Simulation summary

Ni1 O9 Sr3 Tc2 [P-3m1] by r2SCAN+U → formation energy -2.38 eV per atom
Al2 S4 Sr1 [Fddd] by r2SCAN → highest polar longitudinal frequency 526 cm-1
film of orthorhombic Te2SO7 (010) on rhombohedral AlF3 (10-11) by r2SCAN+rVV10 → work of separation 0.52 J/m², shortest distance across 1.88 Å, interface dipole -2.11 eV
Co1 Mn1 [Pm-3m] by AM05 → net magnetic moment 2.01 μB per atom
Fe1 S1 Se1 [P2/m] by r2SCAN shifted to the HSE06 gap → refractive index at long wavelengths 3.92, electronic permittivity 15.3, refractive index at 589 nm 5.35, birefringence at long wavelengths 0.530, birefringence at 589 nm 1.598, onset of direct absorption at 1 per μm 1.74 eV
Cr1 Pt8 Rh2 [C2/m] by r2SCAN → electrons per atom (filled shells, Cr 3d) 4.8, band centre from the Fermi level (filled shells, Cr 3d) -2.31 eV, electrons per atom (filled shells, Rh 4d) 8.2, band centre from the Fermi level (filled shells, Rh 4d) -2.80 eV, electrons per atom (filled shells, Pt 5d) 8.9, band centre from the Fermi level (filled shells, Pt 5d) -3.62 eV
Tl2AgPuCl6 [P21/c] by r2SCAN+U → nearest neighbours (Ag–Cl) 2.71 Å, nearest neighbours (Pu–Cl) 2.72 Å, nearest neighbours (Tl–Cl) 3.20 Å
Ba4SrHf5O15 [R-3m] by r2SCAN → field gradient Vzz (Sr) -0.80 ×10²¹ V/m², field gradient's asymmetry (Sr) 0.00, quadrupole coupling size (Sr) 5.92 MHz, highest NQR line (Sr) 0.986 MHz
Pa1 Rb3 S6 Sc2 [C2/m] by r2SCAN+rVV10 → nearest neighbours (Sc–S) 2.65 Å, nearest neighbours (Pa–S) 2.74 Å, nearest neighbours (Rb–S) 3.22 Å
F1 Ga1 O4 S1 [C2/c] by G0W0 with spin-orbit coupling → calculated band gap 8.41 eV
L21 MnCo2Sn, -3% biaxial strain in the (001) plane by PET-OMat-S (machine-learned potential) → lowest optical phonon at the zone centre (negative if imaginary) 191.5 cm⁻¹
Cu1 O6 Ta2 [Imm2] by HSE06 → sizes of the largest moments within atomic spheres (Cu) 0.75 μB
B2 Hf2 Nb1 Ru5 [P4/mbm] by r2SCAN → shear modulus 140 GPa, Young's modulus 357 GPa, Poisson ratio 0.28, density 11.9 g/cm³, hydrostatic bulk modulus 266 GPa, universal anisotropy index 0.11
O3 Rb2 Zn2 [C2/m], Li incorporated on the Zn sublattice (LiZn) by derived from HSE06, and from the study of a defect (r2SCAN, against HSE06's band edges, with one trapped carrier's self-interaction removed) → distance of the dopant's acceptor level from the nearer band edge 1.22 eV
Fe2 Lu3 Si3 [Cmcm] by r2SCAN → volume 17.4 Å³ per atom
Ba1 Br8 Ga2 [P2/c] by r2SCAN+rVV10 → quadrupole coupling size (Ga) 3.18 MHz, highest NQR line (Ga) 1.74 MHz
Hf2TiS6 [P-3m1], -1% biaxial strain in the (0001) plane by HSE06+D3 → lattice constant a 3.513 Å, lattice constant c 17.93 Å, density 5.175 g/cm³, mean distance to the nearest neighbour 2.485 Å, shortest distance from Ti to its first shell of neighbours 2.437 Å, longest distance from Ti to its first shell of neighbours 2.437 Å
Mn4 Nb3 Ti1 [P4/mmm] by r2SCAN → mean interband ε2 from 800 to 2500 nm 19
Nd2MgCu2 [P4/mbm] by r2SCAN → formation energy -0.19 eV per atom
Ag1 La6 Mg5 [Cmmm] by r2SCAN → field gradient Vzz (Ag) 1.67 ×10²¹ V/m², field gradient's asymmetry (Ag) 0.06
Mn4 O9 Ta2 [P-3c1] by r2SCAN+U → bulk modulus 159 GPa [experimental value: bulk modulus 153.3 GPa (powder, high-pressure synchrotron XRD)]
Ba1 F1 Pt1 [R-3m] by r2SCAN → isochoric specific heat at 298 K 0.204 J/(g K)
Cu1 Li1 Te3 Zr1 [C2/m] by r2SCAN+rVV10 → nearest neighbours (Cu–Te) 2.58 Å, nearest neighbours (Li–Te) 2.71 Å, nearest neighbours (Zr–Te) 2.75 Å
Mg2 Rh4 Sn1 Y1 [R-3m] by r2SCAN (remark: metallic, and in good metals electrons carry most of the heat) → bulk over shear modulus 2.09, longitudinal sound speed 5.20 km/s, transverse sound speed 2.81 km/s, mean sound speed 3.13 km/s, Debye temperature 367 K, minimum lattice thermal conductivity 0.93 W/(m K)